Calculated properties

Na2PdS2 in C2/m | r2SCAN+rVV10 | ρ_calc 3.57 g/cm3 | cohesive energy (E_coh) 3.55 eV/atom
reidite (ZrSiO4) in I41/a, tetragonal | DFT (r2SCAN) | net magnetization 0.0 μB per atom
Rb6Po2S in I4/mmm, tetragonal | r2SCAN+rVV10 | average volume per atom 48 Å3/atom
beta-GaSe in P63/mmc, hexagonal, 2D sheet, 3 layers | DFT (LDA) | cleavage energy 0.1 J m⁻²
MgGeN2 in R3m, rhombohedral | DFT-PBE | lowest Γ-point phonon frequency excluding acoustic modes (imaginary reported as negative) 153.0 1/cm
BaAlSiH in P3m1, trigonal | DFT-PBE | average volume per atom 21 Å3/atom
cubic BP, -2% uniaxial strain along [111] | DFT-PBEsol | unit cell dimension a 4.494 Å | ρ_calc 3.059 g/cm3 | average distance from each atom to its closest neighbor 1.929 Å | shortest center-to-vertex distance in the B coordination polyhedron 1.929 Å | longest B bond length in the first coordination shell 1.952 Å | average strain perpendicular to the loading direction 0.202 %; vs measured: unstrained BP (cubic, F-43m): density = 2.97 g/cm³ (theoretical density); unstrained BP (zinc blende, F-43m): a = 4.538 Å (single crystal, 100 K, single-crystal XRD)
GaAl3N4 (gallium aluminum nitride) in P-4m2, tetragonal, +3% uniaxial strain along [001] | DFT-PBEsol | average strain perpendicular to the loading direction -1.010 %
NaNbO2 (sodium niobium oxide) in P63/mmc, hexagonal | DFT (r2SCAN) | average volume per atom 11 Å3/atom; vs measured: volume = 11.01 Å³/atom (diffraction)
Bi2SeS2 in P-3m1 | r2SCANh | calculated energy band gap 1.7 eV
RbNbBrCl5 in P1, triclinic | r2SCAN+rVV10 | average volume per atom 28 Å3/atom
InAlP2 in P3m1, (11-20) surface, 6.0 Å film | DFT (LDA) | calculated energy band gap 1.1 eV; vs measured: Al0.5In0.5P (alloy, F-43m): smallest direct gap = 2.69 eV (film, 5 K)